First-principles data

When AcCoRhO6 (No. 149) is calculated with r2SCAN+U, the average Bader volume of Co is 6.9 Å³, the average Bader volume of Rh is 9.9 Å³, the average Bader volume of Ac is 22.2 Å³ and the average Bader volume of O is 13.2 Å³. When Zn6TeSe4O5(TeO3) (P21) is calculated with r2SCAN+rVV10, the heat of formation is -1.11 eV atom⁻¹. We ran DFT-PBEsol on Ni3Au4 (No. 139) (+2.4% uniaxial deformation along [100]) and found that its net spin moment is 0.13 Bohr magnetons per atom. When Tl3TaO4 (No. 44) is calculated with r2SCANh, the calculated electronic band gap is 3.43 eV. When HoPdGa (No. 62) is calculated with DFT-r2SCAN, the electrical resistivity at 300 K is 41.0 μΩ·cm. When MnIn (No. 123) is calculated with AM05, the lowest zone-centre optic mode frequency (negative when imaginary) is 167.4 cm-1. When Sc4CuAl3 (P4/mmm) is calculated with DFT-r2SCAN, the unscreened Drude plasma energy is 3.35 eV, the unscreened plasma energy (minimum over polarisation directions) is 3.19 eV, the position of the lowest plasmon resonance is 14.02 eV, the solar absorptance of an opaque sample is 45 %, the luminous transmittance T_lum for a 10 nm thin film is 23 % and the width of the energy range where the principal components of Re ε differ in sign is 0.00 eV. We ran r2SCAN+rVV10 on Na2EuMgSb2 (Pmc21) and found that its saturation magnetisation μ_0M_s is 0.48 T. When calcium boride (No. 221) is calculated with DFT-r2SCAN, the imaginary part of the interband dielectric function at 3 eV is 7.0 and the imaginary part of the interband dielectric function at 5 eV is 8.7. We ran DFT-r2SCAN on Fe2Pt3Cu2 (No. 65) and found that its calculated electronic band gap is 0.00 eV. We ran r2SCAN with HSE06 band edges on the TaPt2/SiGe(110) interface (remark: this method failed its lab check) and found that its electron injection barrier is 0.71 eV and its hole injection barrier is 0.32 eV. We ran r2SCAN+U on Li2CrCl4 (No. 15) and found that its splitting between the top valence band and the next same-spin band is 0.88 eV. We ran DFT-r2SCAN on BaAl(BO3)F2 (P63/m) and found that its cell volume per atom is 12.1 Å^3/atom. Measurements on BaAl(BO3)F2 (P63/m) find a volume of 12.12 Å³/atom (diffraction). We ran r2SCAN+rVV10 on Rb2TiVS4 (No. 70) and found that its mh* along a is 0.85 m₀, its hole effective mass along [001] is 15 m₀ and its hole effective mass along the b axis is 22 m₀. We ran DFT-r2SCAN on PdSnP (P21/c) and found that its maximum ρλ over the transport axes is 113 ×10⁻¹⁶ Ω m². When Y3Cu3Al8 (Immm) is calculated with DFT-r2SCAN, the imaginary part of the interband dielectric function at 3 eV is 20 and the imaginary part of the interband dielectric function at 5 eV is 7.4. When C22H20F12HgN4P2 (No. 2) is calculated with r2SCAN with spin–orbit coupling, the magnitude of the valence-band spin splitting is 0.00 meV, the linear-in-k valence-band spin-splitting parameter is 0.00 eV Å, the SOC-induced conduction-band spin splitting is 0.00 meV and the k-linear conduction-band spin-splitting coefficient is 0.00 eV Å. We ran r2SCAN+rVV10 on C10H16N4Se3 (P21) and found that its minimum C–H interatomic distance is 1.09 Å, its minimum C–N interatomic distance is 1.30 Å and its minimum C–Se interatomic distance is 1.84 Å. When MoCoNi6 (No. 38) is calculated with DFT-r2SCAN, the average Mo Bader charge is 0.74 e, the average Co Bader charge is 0.06 e and the average Ni Bader charge is -0.13 e. We ran r2SCAN+U, with HSE06's ε∞ on Bi25FeO39 (No. 1) and found that its static εr is 43.7. We ran DFT-PBEsol on Ca2IrZnO6 (No. 146) and found that its highest spin moment of any atom is 1.408 μ_B. We ran DFT-HSE06 on a substitutional Zr impurity at the Hf site in non-crystalline HfO2 (remark: this method missed its lab check; a learned potential made the glass; only 3 of 6 sites gave a value) and found that its 1σ site-to-site variation in the vertical trap level above EV, charge state change -1 to 0 is 0.10 eV. We ran SCAN on LaSnP2 (P4/mmm) (remark: doubtful) and found that its density of states N(E) averaged over approximately EF ± 0.4 eV is 0.358 states/eV per atom. When HfRhPdSn (No. 216) is calculated with DFT-r2SCAN, the unscreened Drude plasma energy is 3.90 eV, the position of the lowest plasmon resonance is 14.13 eV, the solar absorptance of an opaque sample is 51 %, the luminous transmittance T_lum for a 10 nm thin film is 30 % and the interband ε2 averaged over 800–2500 nm is 24.